Calculated properties

As measured, TiO2 (P42/mnm) has a volume of 10.41 Å³/atom (diffraction). Calculations on cubic titanium(IV) oxide in Fd3̄m with HSE06 hybrid DFT yield an atomic volume of 23.9 Å³ per atom. Calculations on tetragonal TiCs₃Cl₇ in P4/mbm with r2SCAN+rVV10 yield a titanium electric field gradient (V_zz) of -0.57 ×10²¹ V/m², an asymmetry parameter of the electric field gradient at Ti of 0.59, an absolute value of eQV_zz/h at the titanium nucleus of 3.39 MHz and a position of the highest-frequency peak in the titanium NQR spectrum of 0.699 MHz. Calculations on tetragonal lanthanum oxide fluoride (temp. 600 K) with r2SCAN meta-GGA yield a cubic anharmonicity of the forces at classical thermal amplitudes as a percentage of the harmonic term of 20, a four-phonon scattering as a percentage of all scattering of heat-carrying phonons of 13 and a percent of lattice heat conduction due to interband phonon tunneling of 9. Calculations on holes in Bi2Cu2O2TeSe in P4mm with r2SCAN + SOC (remark: The undoped crystal's own electrons and holes change the coefficient by 10 μV/K or more up to 10²⁰ per cm³ at 300 K, up to 10²⁰ at 600 K and up to 10²¹ at 900 K, and the second set's often at heavier doping and lower temperature too. Those values, of which some even have their sign reversed, hang on the gap, and on giving electrons and holes the same relaxation time. r2SCAN can close a real gap. HSE06 gives these bands a gap of 0.24 eV) yield a Seebeck coefficient at 900 K and a carrier concentration of 1e+18 cm⁻³ of -15 uV/K, a Seebeck coefficient at 900 K and a carrier concentration of 1e+19 cm⁻³ of -10 uV/K, a Seebeck coefficient at 900 K and a carrier concentration of 1e+20 cm⁻³ of 38 uV/K and a Seebeck coefficient at 900 K and a carrier concentration of 1e+21 cm⁻³ of 126 uV/K. Calculations on Cu3Au-type Ni₃Pt ((001) plane strained biaxially by +0.5%) with r2SCAN meta-GGA yield a lowest Γ-point phonon frequency excluding acoustic modes (imaginary reported as negative) of 148.8 cm^-1. With r2SCAN+rVV10, we obtain for monoclinic CaCO₃·5H₂O in Cc a compression modulus of 24 GPa. Calculations on I4/mmm XeF₂(110)/P4₂/mnm TiO₂(100) with r2SCAN+rVV10 with HSE06 band edges yield a barrier height for holes going from the film to the substrate of 0.382 eV and a barrier height for electrons going from the substrate to the film of 0.888 eV. With r2SCAN+DMFT at 600 K with a fixed double counting, we obtain for tetragonal PtFe₄ in I4/m (double counting: fixed, kelvin: 600) a magnetic-ion character at the poorer band edge in DMFT, set to 0 if gapless or if a wide band determines the gap of 0.00 %. Calculations on orthorhombic Pd₄YLa in Cmcm with r2SCAN meta-GGA yield a lanthanum electric field gradient (V_zz) of 2.93 ×10²¹ V/m², an asymmetry parameter of the electric field gradient at La of 0.00, an absolute value of eQV_zz/h at the lanthanum nucleus of 14.6 MHz, a position of the highest-frequency peak in the lanthanum NQR spectrum of 3.12 MHz, an yttrium electric field gradient (V_zz) of -7.39 ×10²¹ V/m² and an asymmetry parameter of the electric field gradient at Y of 0.32. With r2SCAN+rVV10 with HSE06 band edges, we obtain for I41/a HfGeO4(001) on Fm-3m Xe(100) a barrier height for holes going from the film to the substrate of -0.843 eV and a barrier height for electrons going from the substrate to the film of -1.57 eV. With r2SCAN meta-GGA, we obtain for GaTi₂N MAX phase a resistivity ρ at 300 K of 22.0 uOhm cm. Calculations on orthorhombic potassium dichloroargentate(I) in Cmcm with r2SCAN+rVV10 yield a potassium electric field gradient (V_zz) of -1.17 ×10²¹ V/m², an asymmetry parameter of the electric field gradient at K of 0.79, an absolute value of eQV_zz/h at the potassium nucleus of 1.70 MHz, a position of the highest-frequency peak in the potassium NQR spectrum of 0.937 MHz, a silver electric field gradient (V_zz) of 5.20 ×10²¹ V/m² and an asymmetry parameter of the electric field gradient at Ag of 0.17. With r2SCAN+rVV10, we obtain for rhombohedral UCe₃Rb₄Se₈ in R3̄m an onset of opposite-spin states below the top of the valence band of 2.08 eV and an opposite-spin conduction band edge above the CBM of 0.25 eV. With r2SCAN meta-GGA, we obtain for rhombohedral PbBaS₂ in R3̄m a lattice constant a of 4.396 angstrom, a c-axis length of 21.41 angstrom, a calculated density of 5.683 g/cm^3, an average nearest-neighbor distance of 3.078 angstrom and a mean Ba–neighbor distance (6 nearest neighbors) of 3.152 angstrom. As measured, CdS (P63mc) has a C44 of 14.89 GPa (quoted from Bolef et al.), a Poisson's ratio of 0.364 (isotropic average of measured elastic constants), a longitudinal speed of sound of 4.5 km/s (300 K), a transverse speed of sound of 1.8 km/s (300 K) and a Debye temperature of 219 K. With r2SCAN meta-GGA, we obtain for wurtzite cadmium(II) sulfide in P6₃mc a C44 of 14.64 GPa, a ν_H of 0.374, an aggregate compressional wave velocity V_P of 4.205 km s⁻¹, an isotropic aggregate V_S of 1.888 km s⁻¹ and a Debye characteristic temperature from elastic data of 215.5 K. Calculations on an atomically thin sheet of monoclinic SnW₄S₁₀ in Cm (thickness of 2 layers) with rVV10 yield a cleavage energy E_cl of 0.45 J/m^2.